Calculated properties

| compound | symmetry | system | theory | result | lab value |
|---|---|---|---|---|---|
| LiCdGaF6 (lithium cadmium gallium fluoride) | P-31c | - | r2SCAN | D_calc 4.75 g/cc; formation energy ΔEcp relative to the most competing phases -17 meV atom⁻¹; cohesive energy (E_coh) 4.05 eV per atom | - |
| BaSrScNbO6 | I-4 | - | HSE06 | calculated band gap Eg 4.44 eV | - |
| zinc-blende BeS | F-43m | - | PBE | average electron effective mass 0.37 m_0 | - |
| β-K2CO3 | - | - | HSE06 | E_f -1.82 eV per atom | K2CO3 (P21/c): formation enthalpy -1146 kJ/mol (298 K) |
| A15 V3Sn | Pm-3n | - | PBEsol | K0 179 GPa | - |
| FeGa2O4 | Imma | - | r2SCAN+U | D_calc 5.89 g/cc; formation energy ΔEcp relative to the most competing phases 17 meV atom⁻¹ | - |
| ScAlO3 (scandium aluminum oxide) | P63/mmc | - | HSE06 | calculated band gap Eg 5.93 eV | - |
| BaMgRh2H4 | P4/mmm | - | r2SCAN+rVV10 | net magnetic moment μ 0.00 μB/atom | - |
| Mg6AuSb2 | P63/mcm | - | r2SCAN | total solar absorptance of a smooth, flat surface 16 %; quasi-static Q_LSPR (−ε1/ε2) at 300 nm 1.77; R(300 nm) 70 %; visible light transmission (VLT) at 10 nm film thickness 22 %; reflectance difference between polarizations at 300 nm 20 points; intermediate principal plasma energy normalized to the largest 0.67 | - |
| ordered K0.5Na2.5As | R-3m | - | HSE06 | calculated smallest valence-to-conduction band separation at the same k-point 1.03 eV | - |
| MgZnO2 | P-6m2 | -1% biaxial strain in the (0001) plane | PBEsol | volume per atom 11.1 Å3/atom | - |
| CsHF2 | Immm | - | r2SCAN | volume per atom 21.3 Å3/atom | - |
| ordered Sc0.6Al0.4N (001) | Immm | 15.2 Å film | SCAN | CBM depth below vacuum 2.22 eV | - |
| AuTa5AsN3 | P3m1 | - | r2SCAN | D_calc 15.23 g/cc; formation energy ΔEcp relative to the most competing phases 314 meV atom⁻¹; cohesive energy (E_coh) 6.71 eV per atom; electronic DOS g(EF) 0.40 per eV per atom | - |
| Ag2CdO(CO3) | Pmn21 | - | r2SCAN+rVV10 | volume per atom 13.9 Å3/atom | - |
| NiSnSe (nickel tin selenide) | Pca21 | - | PBE | D_calc 7.47 g/cc; formation energy ΔEcp relative to the most competing phases 6 meV atom⁻¹; cohesive energy (E_coh) 3.85 eV per atom; electronic DOS g(EF) 0.21 per eV per atom | - |
| Ga2AlSb3 (gallium aluminum antimonide) | P3m1 | - | PBEsol | VRH shear modulus G 30.40 GPa; modulus of elasticity (Hill average) 76.51 GPa; elastic stiffness coefficient c11 98.66 GPa; elastic stiffness coefficient c12 32.95 GPa; elastic stiffness coefficient c13 26.78 GPa | - |
| rock-salt BaSe | Fm-3m | - | PBEsol | volume per atom 35.1 Å3/atom | volume 35.94 Å³/atom (diffraction) |
| TiCl2 (titanium chloride) | Fm-3m | - | PBEsol | volume per atom 19.1 Å3/atom | - |
| AlPS | Pnma | - | BEEF-vdW | E_f -0.68 eV per atom | - |
| ε-TiH2 | I4/mmm | -0.5% biaxial strain in the (110) plane | PBEsol | lowest zone-center optical phonon frequency (negative if imaginary) 1144 cm^-1 | - |
| antiperovskite Fe4N | - | - | r2SCAN | D_calc 7.24 g/cc; formation energy ΔEcp relative to the most competing phases 18 meV atom⁻¹; cohesive energy (E_coh) 4.75 eV per atom; electronic DOS g(EF) 0.48 per eV per atom | density 7.21 g/cm³ (roaldite, γ') |
| Ir3Ge7 | Im-3m | - | PBE | net magnetic moment μ 0.00 μB/atom | - |
| Li2O (lithium oxide) | Cmcm | - | r2SCAN | E_f -1.93 eV per atom | Li2O (anti-CaF2 type, Fm-3m): formation enthalpy -599.1 kJ/mol |